Simulation summary

Crystal; Space group; Case; Theory; Remark; Calculated Eg [eV]; measured
K2Se3; Immm; -; hybrid DFT (HSE06); -; 1.42; -
rhombohedral SnPbSTe(11-20); R3m, No. 160; film thickness 8.8 Å; DFT (r2SCAN); -; 1.14; -
zinc-blende BP; -; +1.12% [110]/[001] shear strain; GW (G₀W₀@PBE); -; 1.86; unstrained BP (F-43m): band gap = 2.0 eV (298 K)
rhombohedral RbLuS2; R-3m, No. 166; -; HSE06@PBE; -; 3.26; RbLuS2 (R-3m): band gap = 4.0 eV (doped, band edge in photoluminescence excitation)
tetragonal Sr3AlHO4; I4/mcm, No. 140; -; hybrid DFT (HSE06); -; 6.05; -
rhombohedral Ac3SnS3; R32, No. 155; -; hybrid DFT (HSE06); -; 0.54; -
orthorhombic Ca2NbO4; Cmmm, No. 65; -; hybrid DFT (HSE06); -; 0.82; -
rhombohedral Li2ZnMo2N4; R-3m, No. 166; -; hybrid DFT (HSE06); -; 1.17; -
Ho5O5Br3Cl2; R-3m; -; hybrid DFT (HSE06); 4f levels left out; 4.89; -
rock-salt CaS; Fm-3m; -; DFT (r2SCAN); -; 2.81; band gap = 4.4 eV (indirect)
rhombohedral CaHfBr6; R-3, No. 148; -; G0W0 with spin-orbit coupling; -; 5.19; -
orthorhombic InGa2AlP4; Amm2, No. 38; under biaxial strain of -1% in the (100) plane; DFT (r2SCAN); -; 1.63; -
zinc-blende SiGe; -; 0.5 GPa; PBE0; -; 1.85; Si0.5Ge0.5 (alloy, amorphous): optical gap = 1.43 eV (film, hydrogenated a-Si,Ge:H, about 50 at.% Ge, magnetron sputtered, Tauc plot)
BaSrZr2O6; Pmm2; -3% uniaxial strain along [001]; DFT (LDA); -; 3.12; -
Al3NP2; Imm2; -; HSE06@PBE; -; 1.07; -
tetragonal MgPbS2; P4/mmm, No. 123; -; PW91; -; 0.00; -
trigonal CdZnSe2; P3m1, No. 156; -; DFT-PBEsol; -; 0.64; CdZnSe2 (alloy, F-43m): band gap = 2.1 eV (experimental value quoted from Adachi's 2009 compilation)
Rb2NaTlF6; Fm-3m; -; hybrid DFT (HSE06); -; 5.68; -
rock-salt PbSe; Fm-3m, No. 225; under biaxial strain of -2.4% in the (001) plane, other dimensions fixed; DFT-PBE; doubtful: so small a gap may close between the k-points; 0.05; unstrained PbSe (Fm-3m): band gap = 0.27 eV (approximate)
trigonal Sn2SeS3; P-3m1, No. 164; 2D sheet, 2-layer slab; DFT (LDA); -; 1.02; -
cubic Sc3InN4; Pm-3m, No. 221; -; DFT (r2SCAN); -; 0.81; -
rhombohedral Li2AuCl3; R-3m, No. 166; -; hybrid DFT (HSE06); -; 4.21; -
rhombohedral V2Si3O11; R3m, No. 160; -; r²SCAN+U; -; 3.74; -
monoclinic Li2CO3; -; -; hybrid DFT (HSE06); -; 7.28; optical gap = 7.5 eV (roughly, between 7.1 and 7.6 eV by the onset's assumed shape, at 295 K, by reflection electron energy loss spectroscopy)
fluorite-type HgF2; -; -; HSE06@PBE; -; 2.97; -
PbLaAlS4; P21; -; DFT (r2SCAN); -; 2.73; -
LiCdSb; F-43m; -; HSE06+D3; -; 1.30; -
rhombohedral HgCrF8; R-3, No. 148; -; hybrid DFT (HSE06); -; 1.33; -
hexagonal KZnBe3F9; P-6c2, No. 188; -; r²SCAN0; -; 10.04; -
orthorhombic NiCuAl2; Imm2, No. 44; ε_[001] = -0.5%, uniaxial; DFT-PBE; -; 0.00; -
hexagonal MgS(10-10); P63mc, No. 186; film thickness 6.9 Å; DFT (LDA); -; 3.00; -
KAuSe2; P4/mbm; -; hybrid DFT (HSE06); -; 1.52; -